DFT results

Mo2Ga2C (space group P63/mmc) by PBEsol+DMFT -> electronic heat capacity coefficient γ 4.860 mJ/(mol K²)
Ba<sub>2</sub>CoSbO<sub>6</sub> (space group P-6m2) by r²SCAN+U, harmonic, at constant volume -> harmonic heat capacity at 298 K by r2SCAN+U 198 J/(mol K)
Y<sub>6</sub>CuBr<sub>10</sub> (space group P-1) by r²SCAN+rVV10 -> energy above hull 4 meV/atom, cohesive energy 4.38 eV/atom, states at Fermi level 0.34 per eV per atom, unenhanced Sommerfeld coefficient 13.4 mJ/(mol K²), density 4.56 g/cm³
Zr<sub>5</sub>Ga<sub>4</sub> (space group P6<sub>3</sub>/mcm) by r²SCAN -> energy above hull 49 meV/atom, cohesive energy 5.04 eV/atom, states at Fermi level 0.85 per eV per atom, unenhanced Sommerfeld coefficient 18.09 mJ/(mol K²), density 6.97 g/cm³
WNi<sub>6</sub>Rh<sub>2</sub> (space group C2/m) by r²SCAN -> energy above hull 64 meV/atom, cohesive energy 5.23 eV/atom, states at Fermi level 0.92 per eV per atom, unenhanced Sommerfeld coefficient 19.53 mJ/(mol K²), density 11.53 g/cm³, formation energy with spin-orbit coupling -0.034 eV/atom
VMoSi<sub>3</sub>Ge (space group Cm), (100) biaxial strain, ε = +1.5% by PBEsol+DMFT -> electronic heat capacity coefficient γ 6.156 mJ/(mol K²)
ZrPd<sub>2</sub>In (space group Fm-3m) by PBEsol+DMFT -> electronic heat capacity coefficient γ 6.536 mJ/(mol K²)
Ta3CrAl2C2 (space group P3m1), +3% biaxial strain in the (0001) plane by PBEsol+DMFT -> electronic heat capacity coefficient γ 9.920 mJ/(mol K²)
3R-NbS<sub>2</sub> by PBEsol+DMFT -> electronic heat capacity coefficient γ 7.413 mJ/(mol K²) [experiment: NbS2 (2H, P63/mmc): Sommerfeld coefficient 18 mJ/(mol K²) (approximate value)]
LiEu<sub>4</sub>B<sub>3</sub>N<sub>6</sub> (space group Im-3m) by r²SCAN -> energy above hull 0.0 meV/atom, cohesive energy 5.39 eV/atom, states at Fermi level 0.10 per eV per atom, unenhanced Sommerfeld coefficient 3.4 mJ/(mol K²), density 6.18 g/cm³ [experiment: density 5.93 g/cm³ (cubic, X-ray density)]
Sc<sub>11</sub>Pd<sub>4</sub>Al<sub>9</sub> (space group Cmmm) by r²SCAN -> energy above hull 0.0 meV/atom, cohesive energy 4.55 eV/atom, states at Fermi level 0.47 per eV per atom, unenhanced Sommerfeld coefficient 26.4 mJ/(mol K²), density 4.26 g/cm³
VNi<sub>6</sub>Pt (space group P-6m2) by r²SCAN -> energy above hull 112 meV/atom, cohesive energy 4.86 eV/atom, states at Fermi level 1.07 per eV per atom, unenhanced Sommerfeld coefficient 20.08 mJ/(mol K²), density 10.94 g/cm³, formation energy with spin-orbit coupling -0.081 eV/atom
CuHg<sub>2</sub>AsI<sub>2</sub> (space group I-42d), temperature: 600 by PET-MAD, anharmonic (SCPH), on a structure that the potential relaxed and DFT didn't -> vibrational free energy at 600 K by SCPH in a learned potential -273.6 meV per atom, vibrational entropy at 600 K by SCPH in a learned potential 413.4 J/(mol K), anharmonicity σ, without zero-point motion, at 600 K by SCPH in a learned potential 0.48
melt-quenched amorphous Ge<sub>23</sub>In<sub>6</sub>Se<sub>71</sub> by r²SCAN+rVV10 (remark: a learned potential made the glass) -> vibrational entropy at 300 K 4.90 k_B per atom, zero-point energy 27.6 meV/atom
MnAl (space group I4<sub>1</sub>/amd) by r²SCAN -> energy above hull 37 meV/atom, cohesive energy 3.70 eV/atom, states at Fermi level 0.36 per eV per atom, unenhanced Sommerfeld coefficient 1.70 mJ/(mol K²), density 4.88 g/cm³ [experiment: MnAl (τ (L1_0), P4/mmm): density 5.2 g/cm³]
TaNi2Si2 (space group I4/mmm) by PBEsol+DMFT -> electronic heat capacity coefficient γ 4.895 mJ/(mol K²)
Sr6Cr9O2S22 (space group R-3) by r²SCAN -> vibrational entropy (50 K) 125 J/(mol K), vibrational entropy (100 K) 378 J/(mol K), vibrational entropy (200 K) 831 J/(mol K), vibrational entropy (298 K) 1162 J/(mol K), vibrational entropy (600 K) 1802 J/(mol K), vibrational entropy (1000 K) 2289 J/(mol K)
ZrNiGe (space group Pnma) by PBEsol+DMFT -> electronic heat capacity coefficient γ 1.704 mJ/(mol K²)
Mg3SbN (space group P63/mmc) by PET-MAD, by thermodynamic integration -> melting point by a universal potential 1737 K, heat of fusion by a universal potential 111.5 kJ/mol, change of volume on melting by a universal potential 19.6 %
Sc<sub>2</sub>RuCo (space group P4/mmm) by PET-OMAD-S (machine-learned potential) -> lowest optical phonon at the zone centre (negative if imaginary) 142.6 cm⁻¹, mean linear thermal expansion coefficient at 300 K 9.196 10⁻⁶/K, thermal expansion coefficient across the c axis at 300 K 8.932 10⁻⁶/K, thermal expansion coefficient along the c axis at 300 K 9.726 10⁻⁶/K, mean Grüneisen parameter at 300 K 1.428, heat capacity at constant pressure at 300 K 93.96 J/(mol K)
CaNi<sub>2</sub>GeAs (space group I4mm) by r²SCAN -> energy above hull 14 meV/atom, cohesive energy 4.29 eV/atom, states at Fermi level 0.60 per eV per atom, unenhanced Sommerfeld coefficient 7.10 mJ/(mol K²), density 6.22 g/cm³
Ru<sub>3</sub>Ir<sub>2</sub>NiAl<sub>2</sub> (space group P4/mmm) by PBEsol+DMFT -> electronic heat capacity coefficient γ 14.096 mJ/(mol K²)
TaNbW<sub>2</sub>Co<sub>12</sub> (space group Fmm2) by PBEsol+DMFT -> electronic heat capacity coefficient γ 90.94 mJ/(mol K²)
Ta<sub>2</sub>Nb<sub>4</sub>Ga<sub>3</sub>C<sub>3</sub> (space group C2/c) by r²SCAN -> energy above hull 4 meV/atom, cohesive energy 6.68 eV/atom, states at Fermi level 0.41 per eV per atom, unenhanced Sommerfeld coefficient 11.6 mJ/(mol K²), density 9.43 g/cm³, formation energy with spin-orbit coupling -0.600 eV/atom
LiNi<sub>2</sub>P<sub>2</sub> (space group Fmmm) by PBEsol+DMFT -> electronic heat capacity coefficient γ 6.850 mJ/(mol K²)
MoVSeTe3 (space group C2/m), sheet, 2 layers by PBEsol+DMFT -> electronic heat capacity coefficient γ 14.568 mJ/(mol K²)
In<sub>4</sub>Co<sub>4</sub>BiSb<sub>3</sub> (space group P-43m), under uniaxial strain of -1% in the [110] direction by PBEsol+DMFT -> electronic heat capacity coefficient γ 15.94 mJ/(mol K²)
Mg4PdPt5 (space group Pmmm) by r²SCAN -> energy above hull 46 meV/atom, cohesive energy 4.67 eV/atom, states at Fermi level 0.39 per eV per atom, unenhanced Sommerfeld coefficient 9.1 mJ/(mol K²), density 12.68 g/cm³, formation energy with spin-orbit coupling -0.699 eV/atom
chalcopyrite CuGaS<sub>2</sub> by r²SCAN -> mean Grüneisen parameter at 300 K 1.118, heat capacity at constant pressure at 300 K 90.32 J/(mol K), entropy at 298.15 K 117.56 J/(mol K) [experiment: heat capacity 89.2 J/(mol K) (single crystal)]
AlTaO<sub>4</sub> (space group Pbcn) by harmonic phonons in HSE06 (as a correction to r²SCAN's) -> vibrational entropy at 298 K by HSE06 86.4 J/(mol K), harmonic heat capacity at 298 K by HSE06 103.8 J/(mol K), ratio of the lowest phonon gap's upper edge to its lower (1 if there is no gap) by HSE06 1, highest phonon at Γ without the LO shift by HSE06 879 cm⁻¹, most imaginary phonon (negative, or 0 if there is none) by HSE06 0 cm⁻¹, lowest optical phonon at Γ (negative if imaginary) by HSE06 90 cm⁻¹ [experiment: AlTaO4 (C2/m): heat capacity 97.08 J/(mol K) (polycrystal, 273 K, DSC)]
Sc<sub>2</sub>W<sub>4</sub>Ge<sub>3</sub>C<sub>3</sub> (space group C2/c) by r²SCAN -> energy above hull 109 meV/atom, cohesive energy 6.48 eV/atom, states at Fermi level 0.43 per eV per atom, unenhanced Sommerfeld coefficient 12.0 mJ/(mol K²), density 10.69 g/cm³, formation energy with spin-orbit coupling -0.262 eV/atom
Ni<sub>7</sub>Pt<sub>2</sub> (space group P-62m) by PBEsol+DMFT -> electronic heat capacity coefficient γ 122.94 mJ/(mol K²)